{"compound": "B2 KCl", "method": "r²SCAN+rVV10 and r²SCAN", "strongest IR peak position [cm⁻¹]": 132, "integrated IR intensity (strongest peak) [km/mol]": 216, "total integrated IR intensity [km/mol]": 216, "highest LO frequency of the IR-active modes [cm⁻¹]": 212, "observed": "KCl (Fm-3m): zone-centre LO phonon 211 cm⁻¹"}
{"compound": "Eu3Ga2P4", "space_group": "C2/c", "method": "r²SCAN", "Drude plasma energy ħΩ_p [eV]": 0.31, "v_F,rms [×10⁵ m/s]": 1.52, "product of resistivity and mean free path [×10⁻¹⁶ Ω m²]": 862, "plasma frequency along the direction where it is lowest [eV]": 0.25, "ħω_p (max) [eV]": 0.33, "ρλ along the most favorable axis [×10⁻¹⁶ Ω m²]": 761}
{"compound": "Tl2HfI5Br", "space_group": "I4mm", "method": "HSE06", "theoretical lowest direct bandgap [eV]": 2.68, "theoretical band-gap energy (incl. SOC) [eV]": 2.43, "theoretical smallest same-k valence-to-conduction gap with SOC [eV]": 2.43}
{"compound": "Ra2SrSe3", "space_group": "P-3m1", "system": "La on Sr's site, in the growth that favours it most", "method": "r²SCAN+rVV10 with HSE06 band edges", "formation energy at the VBM for charge state +1 [eV]": -2.47, "formation energy at the VBM for charge state 0 [eV]": 0.44}
{"compound": "Cd₂ZnO₃", "space_group": "No. 9", "method": "HSE06", "enthalpy of formation [eV per atom]": -1.2}
{"compound": "Zn₃Mg", "space_group": "No. 194", "method": "r²SCAN", "average QTAIM atomic volume of Mg [Å³]": 5.9, "average QTAIM atomic volume of Zn [Å³]": 18.8}
{"compound": "C₁₀H₉Cl₂NO₃", "space_group": "No. 2", "method": "r²SCAN+rVV10", "cell volume per atom [Å³/atom]": 10}
{"compound": "FeLaCaO₄", "space_group": "No. 20", "method": "r²SCAN+U", "net magnetization [μB/atom]": 0.0}
{"compound": "Mg2SeTe", "space_group": "P4/mmm", "method": "LDA", "frequency of the lowest Γ-point optical mode (negative values denote imaginary frequencies) [cm⁻¹]": 44.14}
{"compound": "a-Ge₂₀Se₆₄S₁₆", "method": "r²SCAN with HSE06's shift", "remark": "a learned potential made the glass; this method failed a lab check: Tauc gap, between like materials", "theoretical Tauc gap [eV]": 1.842}
{"compound": "C₁₂H₂₆Br₂N₂O₂", "space_group": "No. 2", "method": "HSE06", "theoretical E_gap [eV]": 6.4}
{"compound": "Ta₃ZrC₄", "space_group": "No. 166", "system": "spin-orbit: if heavy", "method": "the bands' velocities (r²SCAN, with PBEsol's spin-orbit correction)", "r²SCAN intraband plasma frequency with spin-orbit coupling correction, if any [eV]": 6.21}
{"compound": "1T-PtS2", "space_group": "P-3m1", "system": "electrons", "method": "r²SCAN with spin–orbit coupling", "remark": "The undoped crystal's own electrons and holes change the coefficient by 10 μV/K or more up to 10¹⁹ per cm³ at 900 K, and the second set's often at heavier doping and lower temperature too. Those values hang on the gap, and on giving electrons and holes the same relaxation time. r2SCAN usually makes a gap too narrow. HSE06 gives these bands a gap of 1.29 eV", "thermopower at 900 K for a doping level of 1e+18 cm⁻³ [uV/K]": -283, "thermopower at 900 K for a doping level of 1e+19 cm⁻³ [uV/K]": -531, "thermopower at 900 K for a doping level of 1e+20 cm⁻³ [uV/K]": -383, "thermopower at 900 K for a doping level of 1e+21 cm⁻³ [uV/K]": -201}
{"compound": "AlInS₂", "space_group": "No. 46", "method": "r²SCAN", "ε_∞ (isotropic average)": 7.227, "isotropically averaged refractive index n(λ → ∞)": 2.688}
{"compound": "CsCaCO₃F", "space_group": "No. 189", "method": "r²SCAN", "rms atomic displacement of cesium per Cartesian direction at 298 K [angstrom]": 0.111, "rms atomic displacement of calcium per Cartesian direction at 298 K [angstrom]": 0.089, "rms atomic displacement of carbon per Cartesian direction at 298 K [angstrom]": 0.093, "rms atomic displacement of oxygen per Cartesian direction at 298 K [angstrom]": 0.117, "rms atomic displacement of fluorine per Cartesian direction at 298 K [angstrom]": 0.132}
{"compound": "Rh₂ZrHf", "space_group": "No. 38", "method": "r²SCAN", "cell volume per atom [Å³/atom]": 18}
{"compound": "SnMnMg", "space_group": "No. 129", "method": "r²SCAN", "remark": "metallic, and in good metals electrons carry most of the heat", "ratio of bulk modulus to shear modulus": 1.82, "longitudinal wave speed c_L [km s⁻¹]": 4.24, "transverse speed of sound [km s⁻¹]": 2.39, "Debye velocity [km s⁻¹]": 2.66, "Debye temperature (Θ_D) [K]": 287, "κ_min [W/(m·K)]": 0.66}
{"compound": "junction between Si₀.₆₅₆₂₅Ge₀.₃₄₃₇₅ and silicon, strained to Ge (001)", "method": "HSE06 with spin–orbit coupling", "conduction band step from Si₀.₆₅₆₂₅Ge₀.₃₄₃₇₅ to Si [eV]": -0.287, "valence band step from Si to Si₀.₆₅₆₂₅Ge₀.₃₄₃₇₅ [eV]": 0.166, "theoretical band gap of Si₀.₆₅₆₂₅Ge₀.₃₄₃₇₅ [eV]": 0.589, "theoretical band gap of Si [eV]": 0.469}
{"compound": "WLa₆O₁₂", "space_group": "No. 148", "system": "point defect C_{O}, 18f (0.04, 0.86, 0.89), growth conditions giving the lowest defect formation energy", "method": "r²SCAN with HSE06 band edges", "formation energy at the VBM for charge state +4 [eV]": -3.76, "formation energy at the VBM for charge state +3 [eV]": -2.84, "formation energy at the VBM for charge state +2 [eV]": -1.42, "formation energy at the VBM for charge state +1 [eV]": 1.05, "formation energy at the VBM for charge state -1 [eV]": 6.86, "formation energy at the VBM for charge state -2 [eV]": 9.03}
{"compound": "(101) IrSr₂O₄ surface", "space_group": "No. 139", "system": "terminated by half a plane of O, with Sr beneath", "method": "r²SCAN", "surface energy γ [J/m^2]": 1.2}
{"compound": "Al2SbP", "space_group": "I-42d", "method": "HSE06 with spin–orbit coupling", "undoped electrical conductivity over relaxation time along the a axis at 900 K [×10¹⁸ per Ω m s]": 0.00021, "undoped electrical conductivity over relaxation time along the c axis at 900 K [×10¹⁸ per Ω m s]": 0.00017}
{"compound": "PbRaTeO₆", "space_group": "No. 149", "method": "HISS", "theoretical lowest direct bandgap [eV]": 3.996}
{"compound": "PdCoY₃", "space_group": "No. 11", "method": "r²SCAN", "44 component of the elastic stiffness tensor in Voigt notation [GPa]": 27.4, "55 component of the elastic stiffness tensor in Voigt notation [GPa]": 24.2, "66 component of the elastic stiffness tensor in Voigt notation [GPa]": 27.3, "15 component of the elastic stiffness tensor in Voigt notation [GPa]": 3.0, "25 component of the elastic stiffness tensor in Voigt notation [GPa]": -3.4, "35 component of the elastic stiffness tensor in Voigt notation [GPa]": 0.2}
{"compound": "C4H4N2O2", "space_group": "Pbca", "method": "r²SCAN+rVV10", "cell volume per atom [Å³/atom]": 10, "observed": "volume 10.21 Å³/atom (130 K, diffraction)"}
{"compound": "Al₂GaLa", "space_group": "No. 40", "method": "r²SCAN", "small-sphere absorption in water over the 400–700 nm range [μm²/μm³]": 13, "small-sphere absorption in water over the 700–1350 nm range [μm²/μm³]": 3.4}
{"compound": "Li₂ScHP₂O₈", "space_group": "No. 4", "method": "r²SCAN", "effective mass of electrons [m_e]": 14.00}
{"compound": "BaBiS2F", "space_group": "P4/nmm", "method": "r²SCAN with spin–orbit coupling", "band gap E_g including spin-orbit coupling (r2SCAN) [eV]": 0.60}
{"compound": "Rh₃CrAs₄", "space_group": "No. 6", "method": "r²SCAN", "chromium 3d density of states at the Fermi energy per eV per chromium atom": 0.68, "rhodium 4d density of states at the Fermi energy per eV per rhodium atom": 0.44, "arsenic 4s density of states at the Fermi energy per eV per arsenic atom": 0.054, "arsenic 4p density of states at the Fermi energy per eV per arsenic atom": 0.22}
{"compound": "Ba3ZrTi2O9", "space_group": "P-3m1", "method": "r²SCAN", "remark": "doubtful: it includes the strain energy of another functional's geometry", "enthalpy of formation [eV per atom]": -3.5}
{"compound": "(101̄) Bi₃SbSe₃ surface", "space_group": "No. 11", "system": "Bi-terminated, with Sb beneath", "method": "r²SCAN+rVV10", "outward displacement of the outermost Bi atoms relative to the slab centre [angstrom]": -0.13}
{"compound": "Sn₂Cs₂Cl₅I", "space_group": "No. 38", "system": "+1% (001) biaxial strain", "method": "r²SCAN", "strain energy per atom [meV atom⁻¹]": 1.146, "mean in-plane stress σ_∥ (positive = tensile) [GPa]": 0.475}
{"compound": "Mn2FeCoC4", "space_group": "I-4", "system": "-3.6% uniaxial strain along [001]", "method": "r²SCAN", "net magnetization [μB/atom]": 0.2}